Simulation summary

According to DFT-r2SCAN, Ba3 Ge1 O5 (space group #130) has a mean phonon frequency (Ba) of 99 cm-1, a mean phonon frequency (Ge) of 297 cm-1 and a mean phonon frequency (O) of 352 cm-1. At the r²SCAN+U+rVV10 shifted to the HSE06 gap level, Br6 In1 Pb1 Ti1 (space group #1) shows a refractive index at 589 nm (at 11° from a) of 2.25, a refractive index at 589 nm (nearly perpendicular to the ac plane) of 2.37 and a refractive index at 589 nm (at 12° from c) of 2.45. According to r²SCAN+rVV10, C15H20O3 (space group #9) has a mean Bader charge (C) of 0.20 e, a mean Bader charge (H) of 0.03 e and a mean Bader charge (O) of -1.15 e. According to r²SCAN+rVV10, Ba1 Ge1 Pt1 Sr1 (space group #160) has an interband ε2 (3 eV) of 4.1 and an interband ε2 (5 eV) of 4.2. At the DFT-r2SCAN level, HfZr2Ni2Pd2P4 (space group Pm) shows a volume of 15.7 Å³ per atom. According to MACE-MPA-0 (machine-learned potential), Ir1 Sb2 (space group #225) has a bulk modulus of 114 GPa. According to DFT-r2SCAN, Cu1 Pd2 Zn3 Zr3 (space group #189) has a colour CIELAB (L*) of 81, a colour CIELAB (a*) of -1, a colour CIELAB (b*) of 5 and a colour CIELAB (C*) of 5. At the r²SCAN+rVV10 with HSE06 band edges level, a NaErS2(0001)/strontium telluride (100) stack (remark: 4f levels left out) shows a valence offset (film less substrate) of -0.41 eV and a conduction offset (film less substrate) of 0.53 eV. According to DFT-HSE06, Ag1 Cs2 F4 (space group #64) has a formation energy of -2.16 eV per atom. According to r²SCAN+SOC, As4 Ga4 Hg1 S1 (space group #160) (remark: The undoped crystal's own electrons and holes change the coefficient by 10 μV/K or more up to 10¹⁸ per cm³ at 900 K, and the second set's often at heavier doping and lower temperature too. Those values hang on the gap, and on giving electrons and holes the same relaxation time. r2SCAN usually makes a gap too narrow. HSE06 gives these bands a gap of 1.01 eV) has a undoped Seebeck coefficient with scattering by density of states (300 K) of -981 μV/K, a undoped Seebeck coefficient with scattering by density of states (600 K) of -494 μV/K and a undoped Seebeck coefficient with scattering by density of states (900 K) of -321 μV/K. At the a hybrid's calculation of manganese's light (HSE06 ΔSCF on r²SCAN+U's structure, scaled to measurement) level, O4 S1 Sr1 (space group #63) (ion: Mn2+) shows an energy of Mn²⁺'s emission of 2.55 eV. At the DFT-r2SCAN level, Sc4Co3Pd (space group P4/mmm) shows a quadrupole coupling size (Pd) of 14.6 MHz and a highest NQR line (Pd) of 4.38 MHz. At the r²SCAN+rVV10 level, Rb3AcU2Te6 (space group C2/m) shows a nearest neighbours (U–Te) of 3.21 Å, a nearest neighbours (Ac–Te) of 3.32 Å and a nearest neighbours (Rb–Te) of 3.59 Å. At the DFT-r2SCAN level, Ca2MgAsSb (space group Cmc21) (at 6 GPa) shows a lowest optical phonon at the zone centre (negative if imaginary) of 64.16 cm⁻¹. At the DFT-PBEsol level, a (221)-oriented surface of Ir1 Mo3 (space group #223) shows a surface energy of 3.24 J/m². At the PBEsol+SOC level, Ag1 Gd1 Mg2 (space group #139) shows a density of states within about 0.4 eV of the Fermi level of 1.164 states/eV per atom, a largest spin moment on one atom of 6.867 μB and a largest orbital moment on one atom, in size of 0.100 μB. According to DFT-r2SCAN, a (100)-oriented surface of cubic Laves phase YCo2 (space group #227) (terminated by half a layer of Y, with 2 Co beneath) has a surface energy of 1.55 J/m². According to r²SCAN+SOC, holes in α-Zr2N2S (remark: The undoped crystal's own electrons and holes change the coefficient by 10 μV/K or more up to 10¹⁸ per cm³ at 900 K, and the second set's often at heavier doping and lower temperature too. Those values hang on the gap, and on giving electrons and holes the same relaxation time. r2SCAN usually makes a gap too narrow. HSE06 gives these bands a gap of 1.42 eV) has a Seebeck coefficient at 300 K (doping 1e+18 per cm³) of 400 μV/K, a Seebeck coefficient at 300 K (doping 1e+19 per cm³) of 211 μV/K, a Seebeck coefficient at 300 K (doping 1e+20 per cm³) of 72 μV/K and a Seebeck coefficient at 300 K (doping 1e+21 per cm³) of 27 μV/K. At the DFT-r2SCAN level, Ir1 Mg2 Na3 O6 (space group #12) shows an energy above hull of 1 meV/atom, a cohesive energy of 4.53 eV/atom, a density of 5.25 g/cm³ and a formation energy with spin-orbit coupling of -1.976 eV/atom. At the DFT-HSE06 level, Bi2 Ni1 O6 Ru1 (space group #14) shows a computed band gap of 1.97 eV. At the DFT-HSE06 level, Au1 Cu1 Ge2 La1 (space group #22) shows a density of states within about 0.4 eV of the Fermi level of 0.215 states/eV per atom. At the DFT-r2SCAN level, Fe1 Ru1 Si2 Y2 (space group #115) shows a bulk modulus of 103 GPa. At the DFT-HSE06 level, a (121)-oriented surface of olivine-type Mg2GeS4 (S-terminated, with 2 S beneath, from the bulk band edges) shows a surface electron affinity of 3.82 eV. At the DFT-PBEsol level, Ge1 Ir3 Mn2 (space group #194) (remark: not the ground state) shows a transverse speed of sound in a polycrystal of 1.684 km/s and an elastic Debye temperature of 230.0 K.